DFT (PBEsol) predicts that TaIrNiAl in P4mm has a bulk modulus K of 233 GPa.

When unstrained AlSb (F-43m) is measured, the bulk modulus is 58.2 GPa. DFT (PBEsol) gives cubic aluminum antimonide (uniaxial strain ∥ [001]: +3%) a bulk modulus K of 51 GPa.

DFT (LDA) gives ScCd in Pm-3m (lattice fixed to that of AgCd) a bulk modulus K of 160 GPa.

DFT (r2SCAN) predicts that NaCaScF6 in P-3 has a bulk modulus K of 97 GPa.

DFT (r2SCAN) predicts that Zr6NiSb2 in P-62m has a bulk modulus K of 121 GPa.

MACE-MPA-0 (machine-learned potential) predicts that Ag3OI in Pm-3m has a bulk modulus K of 68 GPa.

In the lab, Ag (Fm-3m) shows a bulk modulus of 105 GPa (adiabatic). DFT (r2SCAN) predicts that face-centered cubic silver has a bulk modulus K of 103 GPa.

DFT (PBEsol) gives matlockite-type SrFI a bulk modulus K of 20 GPa.

DFT (PBEsol) predicts that lithium cyanamide in I4/mmm has a bulk modulus K of 52 GPa.

DFT (r2SCAN) predicts that NaLi2TaSe4 in I-42m has a bulk modulus K of 24 GPa.

DFT (PBEsol) gives WRuCuAl5 in P4/mmm a bulk modulus K of 164 GPa.

Measurements on Fe (alpha (bcc), Im-3m) find a bulk modulus of 164 GPa (powder, 298 K, X-ray diffraction in diamond anvil cell). DFT (LDA) predicts that iron in Fm-3m has a bulk modulus K of 344 GPa.

DFT (PBE) predicts that Pd7Ga2 in P-1 has a bulk modulus K of 156 GPa.

DFT (PBE) predicts that LaHfTa2N5 in Cmcm has a bulk modulus K of 224 GPa.

In the lab, AlAs (zincblende, F-43m) at ambient pressure shows a bulk modulus of 77 GPa. DFT (PBEsol) gives zinc-blende AlAs in F-43m (at 4 GPa) a bulk modulus K of 89 GPa.

PET-OMAD-S (machine-learned potential) predicts that ordered Ga0.5Al0.5P0.5Sb0.5 in P3m1 has a bulk modulus K of 63 GPa.

DFT (PBEsol) gives YGaN2 in P3m1 a bulk modulus K of 129 GPa.

When CaTe (NaCl type, Fm-3m) at ambient pressure is measured, the bulk modulus is 42 GPa (mean cation polyhedral modulus, equals crystal's by symmetry). DFT (PBEsol) gives B1 calcium telluride (at a pressure of 1.5 GPa) a bulk modulus K of 47 GPa.

MACE-MPA-0 (machine-learned potential) predicts that ordered Ta0.5Nb0.5P in Pmm2 has a bulk modulus K of 190 GPa.

MACE-MPA-0 (machine-learned potential) predicts that NiAs-type PtSb in P63/mmc has a bulk modulus K of 120 GPa.

PET-OMAD-S (machine-learned potential) predicts that zinc-blende GeC in F-43m has a bulk modulus K of 177 GPa.

Experimentally, Tl2O3 (cubic bixbyite-type, Ia-3) has a bulk modulus of 156 GPa (300 K, high-pressure angle-dispersive powder XRD). DFT (r2SCAN) predicts that thallium(III) oxide in Pbcn has a bulk modulus K of 142 GPa.

DFT (PBEsol) predicts that zinc silicon nitride in P3m1 has a bulk modulus K of 184 GPa.

DFT (PBE) predicts that Rb4BrF3 in Pm-3m has a bulk modulus K of 18 GPa.